Computed values

Calculations on half-Heusler TiPdGe (ε$_{biax}$ = +1.5% in the (110) plane, all other strains zero) with HSE06 yield a theoretical band gap of 0.9 eV. With PBEsol, we obtain for NiTl$_2$F$_6$ (#164) a K$_0$ of 30 GPa. Calculations on CsLiTiF$_6$ (#60) with r2SCAN yield a m$_h$* along c of 24 m₀ and an effective mass of holes in the a direction of 36 m₀. Calculations on Al2PtPd (P4/mmm) with WC+SOC yield an electronic density of states near the Fermi level (within about 0.2 eV) of 0.331 states/eV per atom and an average electron speed at the Fermi level of 9.111 10⁵ m/s. With r2SCAN, we obtain for the Hf$_2$TaNbGe$_2$(001) surface (#71) (22.0 Å thick) an electronic density of states near the Fermi level (within about 0.2 eV) of 0.504 states/eV per atom. Experimentally, unstrained Na2PtC6N6 (phase not stated) has a refractive index of 1.549 (single crystal, least principal value). Calculations on Na$_2$PtC$_6$N$_6$ (#162) (ε$_{biax}$ = +1.5% in the (0001) plane, all other strains zero) with HSE06+BSE yield a photon energy of the first optically allowed exciton resonance of 5.355 eV and a refractive index at λ = 589 nm from the Bethe–Salpeter equation of 1.689. With r2SCAN, we obtain for ordered Hg$_{0.8}$Cd$_{0.2}$S (#160) a frequency of the lowest Γ-point optical mode (negative values denote imaginary frequencies) of 18.35 1/cm and a κ$_L$ (⊥ c, 300 K) of 0.971 W/m·K. With r2SCAN, we obtain for Sr$_2$Au$_4$InGa$_3$ (#115) a principal component of the electric field gradient at the strontium site of 1.69 ×10²¹ V/m², an electric field gradient asymmetry η at the strontium nucleus of 0.13, a magnitude of the Sr quadrupole coupling constant of 12.5 MHz, a frequency of the uppermost Sr NQR line of 2.08 MHz, a principal component of the electric field gradient at the indium site of -6.80 ×10²¹ V/m² and an electric field gradient asymmetry η at the indium nucleus of 0.00. With HSE06 + SOC, we obtain for an InGaAs (In content 81.25%)/In$_{0.1875}$Al$_{0.75}$Ga$_{0.0625}$As$_{0.75}$Sb$_{0.25}$ heterostructure on InP(001) a band offset CBM(In$_{0.1875}$Al$_{0.75}$Ga$_{0.0625}$As$_{0.75}$Sb$_{0.25}$) − CBM(In$_{0.8125}$Ga$_{0.1875}$As) of 1.03 eV, a band offset VBM(In$_{0.8125}$Ga$_{0.1875}$As) − VBM(In$_{0.1875}$Al$_{0.75}$Ga$_{0.0625}$As$_{0.75}$Sb$_{0.25}$) of 0.155 eV, a theoretical band gap E$_g$ of In$_{0.8125}$Ga$_{0.1875}$As of 0.421 eV and a theoretical band gap E$_g$ of In$_{0.1875}$Al$_{0.75}$Ga$_{0.0625}$As$_{0.75}$Sb$_{0.25}$ of 1.61 eV. Experiment gives Tb2Co3Si5 (C2/c) a volume of 14.81 Å³/atom (diffraction). With r2SCAN, we obtain for Tb$_2$Co$_3$Si$_5$ (#72) a volume of 15 Å^3/atom. Calculations on PuMg$_2$H$_7$ (#92) with r2SCAN yield a nearest-neighbour bond length d(Mg–H) of 1.92 Å and a nearest-neighbour bond length d(Pu–H) of 2.24 Å. With r2SCAN+U+rVV10, we obtain for BaSr2MnCl8 (P2/m) a volume of 30 Å^3/atom. Calculations on a trigonal Te (10-10)/pyrite-type RuSe$_2$ (100) heterostructure with r2SCAN+rVV10 with HSE06 band edges yield a band offset VBM(Te) − VBM(RuSe$_2$) of 1.03 eV and a band offset CBM(Te) − CBM(RuSe$_2$) of 0.213 eV. With r2SCAN, we obtain for CsTe$_2$O$_6$ (#166) a square root of the per-axis mean-square displacement (MSD) of Cs at 0 K of 0.050 Å, a square root of the per-axis mean-square displacement (MSD) of Te at 0 K of 0.029 Å and a square root of the per-axis mean-square displacement (MSD) of O at 0 K of 0.060 Å. Calculations on InGa3P3Bi (R3m) with PBEsol yield a volume of 24 Å^3/atom. With r2SCAN + SOC, we obtain for Ta2NiSe7 (C2/m) (remark: The undoped crystal's own electrons and holes change the coefficient by 10 μV/K or more up to 10²⁰ per cm³ at 300 K, up to 10²¹ at 600 K and up to 10²¹ at 900 K, and the second set's often at heavier doping and lower temperature too. Those values, of which some even have their sign reversed, hang on the overlap, and on giving electrons and holes the same relaxation time. r2SCAN can close a real gap. HSE06 gives these bands no gap) an intrinsic thermopower at room temperature of -6 uV/K, an intrinsic thermopower at 600 K of 1 uV/K and an intrinsic thermopower at 900 K of 5 uV/K.